CaCuScSe3 (space group Cmcm)
functional: r2SCAN meta-GGA
remark: has imaginary modes
most negative phonon frequency: -21 cm^-1
max. phonon frequency: 283 cm^-1
zone-center wavenumber ν_LO of the highest longitudinal mode: 283 cm^-1

rhombohedral Ba4ZrO6 (space group R-3c)
functional: r2SCAN meta-GGA
computed bandgap: 3.59 eV

orthorhombic MnCr2SbO8 (space group Cmmm)
functional: r2SCAN+U
absolute value of the nuclear quadrupole coupling constant of chromium: 13.4 MHz
highest zero-field quadrupole resonance frequency of the Cr nuclei: 7.26 MHz
antimony electric field gradient (V_zz): 8.75 ×10²¹ V/m²
Sb-site field-gradient asymmetry parameter: 0.48
absolute value of the nuclear quadrupole coupling constant of antimony: 115 MHz
highest zero-field quadrupole resonance frequency of the Sb nuclei: 33.1 MHz

orthorhombic LiBiHfS4 (space group Imma)
functional: r2SCAN shifted to the HSE06 gap
computed onset–gap separation (E_onset − E_gap): 0.86 eV
direct optical absorption onset E_onset at 10 μm⁻¹: 2.80 eV
coefficient of direct absorption for 589 nm light: 0.031 per μm
ideal PCE at 0.5 μm absorber thickness (direct transitions only): 6.7 %

tetragonal ScPdIn5 (space group P4/mmm)
functional: r2SCAN meta-GGA
spectral reflectance R(λ) at 450 nm: 56 %
spectral reflectance R(λ) at 550 nm: 66 %
spectral reflectance R(λ) at 633 nm: 66 %
spectral reflectance R(λ) at 650 nm: 65 %

monoclinic C2H5N5 (space group P2_1/c)
functional: r2SCAN+rVV10
distance to the convex hull: 218 meV per atom
cohesive energy: 4.27 eV atom⁻¹
ρ: 1.65 g/cm^3

BaGd2ZnO5 (space group Pnma)
functional: HSEsol
computed bandgap: 4.52 eV

tetragonal AgCu2GeSe4 (space group I-42m)
functional: r2SCAN meta-GGA
remark: metallic, and in good metals electrons carry most of the heat
B/G: 3.57
longitudinal wave speed c_L: 3.96 km s⁻¹
speed of sound (transverse waves): 1.79 km s⁻¹
average elastic wave velocity v_m: 2.01 km s⁻¹
Debye temp.: 213 K
minimal lattice thermal conductivity (k_min): 0.53 W m⁻¹ K⁻¹

tetragonal SrRhPtSn2 (space group P4/nmm)
functional: r2SCAN meta-GGA
remark: metallic, and in good metals electrons carry most of the heat
B/G: 2.73
longitudinal wave speed c_L: 4.02 km s⁻¹
speed of sound (transverse waves): 2.00 km s⁻¹
average elastic wave velocity v_m: 2.24 km s⁻¹
Debye temp.: 236 K
minimal lattice thermal conductivity (k_min): 0.56 W m⁻¹ K⁻¹

orthorhombic KNbWO6 (space group Ima2)
functional: G₀W₀@r2SCAN
offset of the lowest direct bandgap above the fundamental bandgap in one-shot GW before excitonic corrections: 0.00 eV

orthorhombic SrCaAuAl (space group Amm2)
functional: r2SCAN meta-GGA
unscreened plasma frequency: 4.33 eV
root-mean-square Fermi velocity: 5.08 ×10⁵ m/s
resistivity–mean free path product (ρλ): 14.5 ×10⁻¹⁶ Ω m²
lowest Drude plasma frequency: 2.65 eV
maximum plasma frequency: 5.51 eV
ρ_0λ along the best axis: 9.58 ×10⁻¹⁶ Ω m²

monoclinic NbMoTe4 (space group Pm)
functional: r2SCAN+rVV10
nearest-neighbour Mo–Te distance: 2.72 Å
nearest-neighbour Nb–Te distance: 2.77 Å

monoclinic Ca2Fe7O11 (110) (space group C2/m), Ca-terminated, with FeO beneath, from the bulk band edges
functional: HSE06 hybrid DFT
surface ionization potential (IP): 3.35 eV

monoclinic Hf4InAl (space group C2/m)
functional: r2SCAN meta-GGA
absolute value of the nuclear quadrupole coupling constant of aluminum: 7.82 MHz
highest zero-field quadrupole resonance frequency of the Al nuclei: 2.10 MHz

orthorhombic PuRuGaH2 (space group Cmcm)
functional: r2SCAN meta-GGA
unsigned on-site spin magnetic moment (Pu, w/ SOC): 4.08 μ_B

monoclinic C22H34Cu2I2O4S4 (space group C2/m)
functional: HSE06 hybrid DFT
computed bandgap: 3.59 eV

rhombohedral C12H24B2F8GdNa5O21 (space group R32)
functional: r2SCAN+rVV10
gadolinium electric field gradient (V_zz): -1.15 ×10²¹ V/m²
Gd-site field-gradient asymmetry parameter: 0.00
absolute value of the nuclear quadrupole coupling constant of gadolinium: 35.4 MHz
highest zero-field quadrupole resonance frequency of the Gd nuclei: 17.7 MHz
boron electric field gradient (V_zz): -0.188 ×10²¹ V/m²
B-site field-gradient asymmetry parameter: 0.00

orthorhombic CoGe (space group Pnma)
functional: PBEsol+DMFT
largest persistent d-electron local moment in the paramagnet: 0.206 μ_B
max. instantaneous d moment: 1.377 μ_B
quasi-particle mass in units of the bare band mass: 1.429

rhombohedral La8As3TeSe4 (space group R-3m)
functional: r2SCAN+rVV10
selenium 4p density of states at the Fermi energy per eV per selenium atom: 0.049

MgAu2F8 (space group P21/c), at 300 K
functional: r2SCAN meta-GGA
wavenumber below which modes carry 50% of the heat in a polycrystal with 100 nm grains: 42 cm^-1
wavenumber below which modes carry 90% of the heat in a polycrystal with 100 nm grains: 195 cm^-1

mullite-type YMn2O5, at 300 K
functional: r2SCAN+U
wavenumber below which modes carry 50% of the heat in a polycrystal with 100 nm grains: 102 cm^-1
wavenumber below which modes carry 90% of the heat in a polycrystal with 100 nm grains: 255 cm^-1

rhombohedral Lu3ScO6 (space group R-3), Zr(Sc) defect, site 3b at 0 0 0.5
functional: r2SCAN with HSE06 band edges
remark: further charges may be stable
(0/+1) charge transition level above the VBM: 5.14 eV
donor ionization energy (0/+1): 0.81 eV
acceptor ionization energy (-1/0): 5.34 eV
(-1/0) charge transition level below the CBM: 0.61 eV
(-3/-1) charge transition level above the VBM: 5.91 eV

trigonal MgZn5S5Se (space group P3m1), neutral V(Se) defect, 48-atom cell, from the pure elements
functional: optPBE-vdW
ΔE_f: 3.20 eV

trigonal Zn2SeS (space group P3m1), neutral V(Zn) defect, site 1b at 1/3 2/3 0.48, Zn-rich
functional: r2SCAN meta-GGA
ΔE_f: 3.72 eV

triclinic La3Re2O9 (space group P-1)
functional: r2SCAN meta-GGA
volume per atom: 13.9 Å3/atom
measured: volume = 13.81 Å³/atom (diffraction)

BiInTe2 (space group R3m), electrons
functional: HSE06+SOC
peak relaxation-time-normalized power factor at 300 K: 17 ×10¹⁰ W/(m K² s)
peak relaxation-time-normalized power factor at 600 K: 57 ×10¹⁰ W/(m K² s)
peak relaxation-time-normalized power factor at 900 K: 89 ×10¹⁰ W/(m K² s)

cubic Tm3PbC (space group Pm-3m)
functional: r2SCAN meta-GGA
remark: metallic, and in good metals electrons carry most of the heat
κ_el at 300 K from the Wiedemann–Franz relation: 24 W m⁻¹ K⁻¹
B/G: 1.30
longitudinal wave speed c_L: 4.10 km s⁻¹
speed of sound (transverse waves): 2.53 km s⁻¹
average elastic wave velocity v_m: 2.79 km s⁻¹
Debye temp.: 296 K
minimal lattice thermal conductivity (k_min): 0.65 W m⁻¹ K⁻¹

amorphous zinc gallium indium oxide (Ga/(Zn+Ga+In) = 0.31, In/(Zn+Ga+In) = 0.05)
functional: r2SCAN meta-GGA
remark: a learned potential made the glass
low-frequency dielectric constant: 12.715

Cs2Sc2US6 (space group C2/m)
functional: r2SCAN+rVV10
average partial charge on cesium by Bader partitioning: 0.82 e
average partial charge on scandium by Bader partitioning: 1.88 e
average partial charge on uranium by Bader partitioning: 2.13 e
average partial charge on sulfur by Bader partitioning: -1.25 e

VPt/Si (110) metal-semiconductor junction
functional: r2SCAN meta-GGA
areal energy density of the interface: 0.24 J/m2

Li2SnBr6 (space group P-31m)
functional: vdW-DF
formation energy: -1.38 eV atom⁻¹

L12 TaRh3
functional: r2SCAN, Reuss's bound at 300 K
B_R (300 K, r2SCAN): 276.7 GPa